Measured properties

When MgB2 (P6/mmm, 3 atoms per cell, polycrystal, XRD Rietveld refinement) is measured, the unit cell volume is 29.04 Å³.
Researchers measured Li2HfF6 (Li2ZrF6 type, P-31m, Z = 1) and found that its unit cell volume is 99.15 Å³.
Researchers measured BaLiCoF6 (P21/c, 36 atoms per cell, diffraction) and found that its unit cell volume is 476.7 Å³.
Researchers measured Ce3Co29Si4B10 (P4/nmm, 92 atoms per cell, diffraction) and found that its unit cell volume is 987.5 Å³.
When C4H5NO2 (P-1, 48 atoms per cell, 100 K, diffraction) is measured, the unit cell volume is 428.6 Å³.
Researchers measured Ga2Yb (CaIn2 type, P63/mmc, Z = 2) and found that its unit cell volume is 123.7 Å³.
Researchers measured Rb(MnP)2 (I4/mmm, 10 atoms per cell) and found that its unit cell volume is 222.7 Å³.
When LiAlO2 (δ, I41/amd, 16 atoms per cell) is measured, the unit cell volume is 125.4 Å³.
Researchers measured LaInCu (P-62m, Z = 3, X-ray diffraction) and found that its unit cell volume is 211.3 Å³.
When CaAlB3O7 (Cmme, 48 atoms per cell, diffraction) is measured, the unit cell volume is 408.6 Å³.
Researchers measured KAs4O6Cl (P6/mmm, Z = 1, X-ray diffraction) and found that its unit cell volume is 212.1 Å³.
Researchers measured Be17Ru3 (1/1 approximant, Tsai-type, Im-3, 160 atoms per cell) and found that its unit cell volume is 1457 Å³.